First-principles data

Formula  Symmetry  Case  Method  Result  experiment
Pd$_3$In$_2$P  Cmcm  -  r2SCAN  mean Bader effective charge Q$_B$ of Pd -0.37 e; mean Bader effective charge Q$_B$ of In 0.62 e; mean Bader effective charge Q$_B$ of P -0.13 e  -
SnGeSeTe  Pmc2$_1$  -  rVV10  E$_{form}$ -0.23 eV per atom  -
monoclinic Pt$_3$Si  -  -  PBEsol+SOC  TCR at 300 K 0.35 % per K; volume resistivity at 77 K 6.9 μΩ·cm; ρ$_{wire}$ (8 nm, 300 K, best of three axes) 110 μΩ·cm; current-weighted average electron MFP ⟨ℓ⟩ at 300 K 18 nm; τ$_{Drude}$ (300 K) 47 fs; κ$_{el}$ at 300 K from the Wiedemann–Franz relation 20 W m-1 K-1  -
C$_5$H$_5$F$_5$O$_2$Zn  P$\bar{1}$  -  r²SCAN+SOC  energy separation of the spin-split valence bands 0.00 meV; valence-band linear Rashba/Dresselhaus spin-splitting coefficient 0.00 eV Å; spin-splitting energy ΔE (CB) 0.00 meV; spin-splitting coefficient α$_{CB}$ 0.00 eV Å  -
RbKZnF$_4$  I4mm  -  r²SCAN shifted to the HSE06 gap  RI (long-wavelength limit) 1.45; electronic contribution to the dielectric constant 2.11; index of refraction at 589 nm 1.46; optical birefringence (λ → ∞) 0.001; optical anisotropy Δn (589 nm) 0.001; Abbe number 97  -
SbAlF6  R-3  -  PBEsol  mean atomic volume 14.3 Å^3/atom  -
Rh$_3$PtAl$_4$  Pmmm  under 1.5 GPa pressure  HSE06  computed E$_{gap}$ 0.00 eV  -
Mg$_2$V$_2$O$_7$  P$\bar{1}$  uniaxial strain ∥ [010]: +1%  r²SCAN+rVV10  mean atomic volume 12.0 Å^3/atom  unstrained Mg2V2O7 (P-1): volume 12.13 Å³/atom (diffraction)